First-principles data

r²SCAN predicts that LuWO4 [P2/c, no. 13] (under 5 GPa) (remark: without LO-TO splitting) has a highest-frequency Γ mode without LO–TO splitting of 859 cm-1.
r²SCAN predicts that Ta6C [P-31m, no. 162] (remark: without LO-TO splitting) has a highest-frequency Γ mode without LO–TO splitting of 703 cm-1.
r²SCAN predicts that Mg2Zn4TeSSe4 [C2/m, no. 12] (keeping the Mg2Cd4TeSSe4 lattice) (remark: without LO-TO splitting) has a highest-frequency Γ mode without LO–TO splitting of 242 cm-1.
r²SCAN predicts that MgSc2In [Fm-3m, no. 225] (remark: without LO-TO splitting) has a highest-frequency Γ mode without LO–TO splitting of 258 cm-1.
r²SCAN predicts that Be3Zn2SeTe4 [R3m, no. 160] (remark: without LO-TO splitting) has a highest-frequency Γ mode without LO–TO splitting of 518 cm-1.
PBEsol predicts that PbCa3O4 [Pm-3m, no. 221] (remark: without LO-TO splitting) has a highest-frequency Γ mode without LO–TO splitting of 318 cm-1.
PBEsol gives MgYSn2 [P4/mmm] (+2.25% shear strain between [001] and [110]) (remark: without LO-TO splitting) a highest-frequency Γ mode without LO–TO splitting of 212 cm-1.
PBEsol predicts that Cu2HgSnSTe3 [Cm, no. 8] (under 4.5 GPa) (remark: without LO-TO splitting) has a highest-frequency Γ mode without LO–TO splitting of 327 cm-1.
WC gives BaPbF6 [R-3m, no. 166] (remark: without LO-TO splitting) a highest-frequency Γ mode without LO–TO splitting of 501 cm-1.
HSE06 gives Sr4SnTe5 [R-3m, no. 166] (remark: without LO-TO splitting) a highest-frequency Γ mode without LO–TO splitting of 161 cm-1.
PBEsol gives MgTe [R3m, no. 160] (under 2 GPa) (remark: without LO-TO splitting) a highest-frequency Γ mode without LO–TO splitting of 286 cm-1.
PBEsol predicts that Ti3Mo2 [R-3m] (+2% biaxial strain in the (0001) plane) (remark: without LO-TO splitting) has a highest-frequency Γ mode without LO–TO splitting of 248 cm-1.
HSE06 gives Pt3Cu2 [R-3m, no. 166] (under 8 GPa) (remark: without LO-TO splitting) a highest-frequency Γ mode without LO–TO splitting of 252 cm-1.
r²SCAN predicts that Sc2AlN3 [C2/m] (remark: without LO-TO splitting) has a highest-frequency Γ mode without LO–TO splitting of 765 cm-1.
PET-OMAD-S (machine-learned potential) predicts that Cu2Ga3 [P-3m1] (+2.25% uniaxial strain along [0001]) (remark: without LO-TO splitting) has a highest-frequency Γ mode without LO–TO splitting of 204 cm-1.
r²SCAN gives AgZnVO4 [I-4, no. 82] (ε_biax = -0.8% in the (100) plane) (remark: without LO-TO splitting) a highest-frequency Γ mode without LO–TO splitting of 852 cm-1.
PET-OMat-S (machine-learned potential) predicts that W3Se4 [P6_3/m, no. 176] (remark: without LO-TO splitting) has a highest-frequency Γ mode without LO–TO splitting of 241 cm-1.
PET-OMat-S (machine-learned potential) gives ZrMnGe2 [P4/nmm] (remark: without LO-TO splitting) a highest-frequency Γ mode without LO–TO splitting of 280 cm-1.
r2SCAN+rVV10 predicts that ordered Cd0.2Zn0.8Te0.8Se0.2 [Imm2, no. 44] (remark: without LO-TO splitting) has a highest-frequency Γ mode without LO–TO splitting of 217 cm-1.
r2SCAN0 gives MgAl2O4 spinel [Fd-3m, no. 227] (remark: without LO-TO splitting) a highest-frequency Γ mode without LO–TO splitting of 795 cm-1. Experiment gives it a highest zone-centre phonon of 782 cm⁻¹ (cubic spinel, single crystal, Raman spectroscopy).
HSE06 predicts that MnRu2Bi [Fm-3m, no. 225] (keeping the MnRu2Sb lattice) (remark: without LO-TO splitting) has a highest-frequency Γ mode without LO–TO splitting of 248 cm-1.
HSE06 gives Ca2Cd3Se4Te [Cm, no. 8] (+2.25% [100] uniaxial strain, lateral dimensions fixed) (remark: without LO-TO splitting) a highest-frequency Γ mode without LO–TO splitting of 196 cm-1.
r²SCAN predicts that Si4C3Ge [Pmm2, no. 25] (ε_biax = +1% in the (001) plane) (remark: without LO-TO splitting) has a highest-frequency Γ mode without LO–TO splitting of 785 cm-1.
BLYP predicts that SrAg2Se2 [P-3m1, no. 164] (remark: without LO-TO splitting) has a highest-frequency Γ mode without LO–TO splitting of 151 cm-1.